Simulation summary

crystal & symmetry & case & method & remark & result & measured \\
\hline
orthorhombic Sb2O3 & Pccn & - & DFT-PBEsol & doubtful & unit cell dimension a 4.908 angstrom; b-axis length 12.32 angstrom & a = 4.917, b = 12.478, c = 5.414 Å (valentinite (orthorhombic), 300 K, powder XRD full-profile refinement, on the paper's own axes) \\
PdNiSi2 & Pmm2 & -2.25% uniaxial strain along [001] & DFT-PBEsol & - & unit cell dimension a 3.201 angstrom; b-axis length 3.311 angstrom; unit cell dimension c 14.28 angstrom; density ρ 7.283 g/cm3; average nearest-neighbour interatomic distance 2.304 angstrom; shortest Pd nearest-neighbour distance 2.355 angstrom & - \\
hexagonal MoP & - & at 2 GPa & DFT-PBEsol & - & unit cell dimension a 3.197 angstrom; unit cell dimension c 3.169 angstrom; density ρ 7.513 g/cm3; average nearest-neighbour interatomic distance 2.433 angstrom; shortest Mo nearest-neighbour distance 2.433 angstrom; longest Mo bond length in the first coordination shell 2.433 angstrom & MoP (P-6m2) at ambient pressure: a = 3.22, c = 3.19 Å; MoP (hexagonal, P-6m2) at ambient pressure: density = 7.34 g/cm³ (298 K) \\
θ-Al2Cu & I4/mcm & at 3 GPa & DFT-PBEsol & - & unit cell dimension a 5.945 angstrom; unit cell dimension c 4.790 angstrom; density ρ 4.611 g/cm3; average nearest-neighbour interatomic distance 2.490 angstrom; shortest Cu nearest-neighbour distance 2.395 angstrom; longest Cu bond length in the first coordination shell 2.537 angstrom & Al2Cu (θ, I4/mcm) at ambient pressure: density = 4.36 g/cm³; Al2Cu (θ, I4/mcm) at ambient pressure: a = 6.06, c = 4.87 Å \\
cubic YScFe4 & F-43m & - & DFT-PBEsol & - & unit cell dimension a 6.982 angstrom & - \\
rhombohedral BiSbSe3 & R3m & - & PBE+D3(BJ) & - & unit cell dimension a 4.081 angstrom; unit cell dimension c 28.20 angstrom; density ρ 6.953 g/cm3; average nearest-neighbour interatomic distance 2.862 angstrom; average layer spacing d_avg 9.398 angstrom & - \\
InBN2 & P-4m2 & +0.5% biaxial strain in the (110) plane & DFT-PBEsol & - & unit cell dimension a 2.916 angstrom; unit cell dimension c 4.668 angstrom; density ρ 6.429 g/cm3; average nearest-neighbour interatomic distance 1.777 angstrom; shortest In nearest-neighbour distance 2.112 angstrom; longest In bond length in the first coordination shell 2.112 angstrom & - \\
cubic diamond (C) & - & at 6 GPa & DFT-PBEsol & - & unit cell dimension a 3.541 angstrom; density ρ 3.593 g/cm3; average nearest-neighbour interatomic distance 1.533 angstrom; shortest C nearest-neighbour distance 1.533 angstrom; longest C bond length in the first coordination shell 1.533 angstrom; relative volume variation -1.291 % & C (diamond, Fd-3m) at ambient pressure: a = 3.567 Å (298 K, natural specimen, X-ray diffraction), density = 3.52 g/cm³ (300 K) \\
orthorhombic Sr2Ca2Sb2O & Imm2 & - & DFT-PBEsol & - & unit cell dimension a 4.732 angstrom; b-axis length 4.827 angstrom; unit cell dimension c 16.84 angstrom; density ρ 4.446 g/cm3; average nearest-neighbour interatomic distance 2.750 angstrom & - \\
trigonal Ta2TiC3 & P-3m1 & - & DFT-PBE & - & unit cell dimension a 3.141 angstrom; unit cell dimension c 7.662 angstrom; density ρ 11.31 g/cm3; average nearest-neighbour interatomic distance 2.212 angstrom; shortest interatomic contact 2.202 angstrom & - \\
cubic Tl3TaS4 & I-43m & - & DFT-r2SCAN & - & unit cell dimension a 7.743 angstrom; density ρ 6.597 g/cm3; average nearest-neighbour interatomic distance 2.610 angstrom & a = 7.67 Å (diffraction) \\
tetragonal Cs2PdCl4 & P4/mmm & In replacing Pd (InPd), 1 in 4 & DFT-PBEsol & - & unit cell dimension a 7.550 angstrom; unit cell dimension c 4.505 angstrom; average distance from the impurity site to the 4 nearest atoms 2.632 angstrom; per-atom volume change ΔV/V_0 2.080 % & - \\
hcp Re & P63/mmc & at 2.5 GPa & DFT-PBEsol & - & unit cell dimension a 2.745 angstrom; unit cell dimension c 4.433 angstrom; density ρ 21.38 g/cm3; average nearest-neighbour interatomic distance 2.725 angstrom; shortest Re nearest-neighbour distance 2.725 angstrom; longest Re bond length in the first coordination shell 2.745 angstrom & Re (P63/mmc) at ambient pressure: density = 21.02 g/cm³ (at STP); Re (hexagonal, P63/mmc) at ambient pressure: a = 2.761, c = 4.458 Å \\
ZrTiSi2 & P21/m & - & DFT (LDA) & - & unit cell dimension a 5.102 angstrom; b-axis length 3.668 angstrom; unit cell dimension c 6.684 angstrom; density ρ 5.185 g/cm3; average nearest-neighbour interatomic distance 2.512 angstrom; β (conventional cell) 91.27 degrees & - \\
cubic CaF2 & - & - & DFT-PBEsol & - & unit cell dimension a 5.425 angstrom; density ρ 3.248 g/cm3; average nearest-neighbour interatomic distance 2.349 angstrom; shortest F nearest-neighbour distance 2.349 angstrom; longest F bond length in the first coordination shell 2.349 angstrom & a = 5.464 Å (298 K), density = 3.18 g/cm³ (CaF2 type) \\
c-BP & - & at 10 GPa & DFT-PBEsol & - & unit cell dimension a 4.441 angstrom; density ρ 3.169 g/cm3; average nearest-neighbour interatomic distance 1.923 angstrom; shortest B nearest-neighbour distance 1.923 angstrom; longest B bond length in the first coordination shell 1.923 angstrom; relative volume variation -5.199 % & BP (cubic, F-43m) at ambient pressure: density = 2.97 g/cm³; BP (zincblende, F-43m) at ambient pressure: a = 4.538 Å (298 K) \\
trigonal HgZnS2 & P3m1 & - & DFT-PBEsol & - & unit cell dimension a 3.948 angstrom; unit cell dimension c 6.579 angstrom; density ρ 6.172 g/cm3; average nearest-neighbour interatomic distance 2.378 angstrom & - \\
cubic LiI & Fm-3m & - & DFT-r2SCAN & - & unit cell dimension a 5.995 angstrom; density ρ 4.126 g/cm3; average nearest-neighbour interatomic distance 2.998 angstrom; shortest Li nearest-neighbour distance 2.998 angstrom; longest Li bond length in the first coordination shell 2.998 angstrom & a = 6 Å (rock salt, X-ray diffraction), density = 4.06 g/cm³ (298 K) \\
cristobalite-type BAsO4 & I-4 & at 2.5 GPa & DFT-PBEsol & - & unit cell dimension a 4.416 angstrom; unit cell dimension c 6.786 angstrom; density ρ 3.757 g/cm3; average nearest-neighbour interatomic distance 1.509 angstrom; shortest As nearest-neighbour distance 1.711 angstrom; longest As bond length in the first coordination shell 1.711 angstrom & BAsO4 (tetragonal, I-4) at ambient pressure: a = 4.467, c = 6.79 Å, density = 3.64 g/cm³ (298 K) \\
cristobalite-type BPO4 & I-4 & at 16 GPa & DFT-PBEsol & - & unit cell dimension a 3.935 angstrom; unit cell dimension c 6.699 angstrom; density ρ 3.387 g/cm3; average nearest-neighbour interatomic distance 1.463 angstrom; shortest O nearest-neighbour distance 1.450 angstrom; longest O bond length in the first coordination shell 1.530 angstrom & BPO4 (tetragonal, I-4): a = 4.34, c = 6.65 Å (grown by chemical transport), density = 2.807 g/cm³ (X-ray density, hydrothermally grown) \\
trigonal In5GaN4As2 & P31m & Si replacing As (SiAs), 1 in 6 & DFT-PBEsol & - & unit cell dimension a 6.456 angstrom; unit cell dimension c 6.048 angstrom; average distance from the impurity site to the 4 nearest atoms 2.497 angstrom; per-atom volume change ΔV/V_0 -0.303 % & - \\
CaZn2P2 & P-3m1 & -3% uniaxial strain along [0001] & DFT-PBEsol & - & unit cell dimension a 4.010 angstrom; unit cell dimension c 6.530 angstrom; density ρ 4.251 g/cm3; average nearest-neighbour interatomic distance 2.505 angstrom; shortest P nearest-neighbour distance 2.415 angstrom; longest P bond length in the first coordination shell 2.464 angstrom & unstrained CaZn2P2 (P-3m1): a = 4.038, c = 6.836 Å (diffraction) \\
rock-salt TiC & Fm-3m & - & DFT-PBEsol & - & unit cell dimension a 4.295 angstrom; density ρ 5.021 g/cm3; average nearest-neighbour interatomic distance 2.147 angstrom; average bond length from C to its 6 closest atoms 2.147 angstrom & a = 4.332 Å (NaCl type), density = 4.9 g/cm³ (whisker) \\
rhombohedral KLuS2 & R-3m & at 0.5 GPa & DFT-PBE & - & unit cell dimension a 3.963 angstrom; unit cell dimension c 21.97 angstrom; density ρ 4.637 g/cm3; average nearest-neighbour interatomic distance 2.830 angstrom; shortest Lu nearest-neighbour distance 2.715 angstrom; longest Lu bond length in the first coordination shell 2.715 angstrom & KLuS2 (α-NaFeO2 type, R-3m) at ambient pressure: a = 3.947, c = 21.79 Å (X-ray diffraction) \\